At the PBEsol on HSE06 bands + spin-orbit coupling level, B₂GaInN₄ (I-42m) (uniaxial [001] strain of -1.6%) shows an electron mobility at 300 K (mean over directions) of 553.3 cm²/(V s), an electron mobility at 300 K (along the stress) of 554.6 cm²/(V s), an electron mobility at 300 K (across the stress, on average) of 552.7 cm²/(V s), a hole mobility at 300 K (mean over directions) of 93.24 cm²/(V s), a hole mobility at 300 K (along the stress) of 91.82 cm²/(V s) and a hole mobility at 300 K (across the stress, on average) of 93.95 cm²/(V s).
At the PBEsol on HSE06 bands + spin-orbit coupling level, wurtzite TeZn (pressure: 1 GPa) shows an electron mobility at 300 K (mean over directions) of 1235 cm²/(V s), an electron mobility at 300 K (in the basal plane) of 1157 cm²/(V s), an electron mobility at 300 K (along c) of 1391 cm²/(V s), a hole mobility at 300 K (mean over directions) of 172.1 cm²/(V s), a hole mobility at 300 K (in the basal plane) of 207.4 cm²/(V s) and a hole mobility at 300 K (along c) of 101.4 cm²/(V s). As measured, TeZn (F-43m) has a hole mobility of 0.01 m²/(V s), or 100 cm²/(V s) (300 K, p-type). As measured, TeZn (F-43m) at ambient pressure has an electron mobility of 340 cm²/(V s) (298 K), an electron mobility of 330 cm²/(V s) (300 K, highest reported) and a hole mobility of 100 cm²/(V s) (298 K). As measured, TeZn (phase not stated) has an electron mobility of 340 cm²/(V s) (single crystal, n-type, strongly illuminated). As measured, TeZn (zinc blende, F-43m) at ambient pressure has a hole mobility of 100 cm²/(V s) (approximate).
At the PBEsol on HSE06 bands + spin-orbit coupling level, Al2BP2As (P3m1) (-0.5% biaxial strain in the (0001) plane) shows an electron mobility at 300 K (mean over directions) of 478.7 cm²/(V s), an electron mobility at 300 K (in the strained plane, on average) of 417.3 cm²/(V s), an electron mobility at 300 K (normal to the strained plane) of 601.4 cm²/(V s), a hole mobility at 300 K (mean over directions) of 287.6 cm²/(V s), a hole mobility at 300 K (in the strained plane, on average) of 400.4 cm²/(V s) and a hole mobility at 300 K (normal to the strained plane) of 61.91 cm²/(V s).
At the PBEsol on HSE06 bands + spin-orbit coupling level, chalcopyrite AgGaTe₂ shows an electron mobility at 300 K (mean over directions) of 2561 cm²/(V s), an electron mobility at 300 K (in the basal plane) of 2536 cm²/(V s), an electron mobility at 300 K (along c) of 2612 cm²/(V s), a hole mobility at 300 K (mean over directions) of 313.7 cm²/(V s), a hole mobility at 300 K (in the basal plane) of 256.0 cm²/(V s) and a hole mobility at 300 K (along c) of 429.1 cm²/(V s). Measurements on AgGaTe2 (I-42d) find a hole mobility of 87 cm²/(V s) (1.1e+16 carriers per cm³, 295 K, Hall mobility).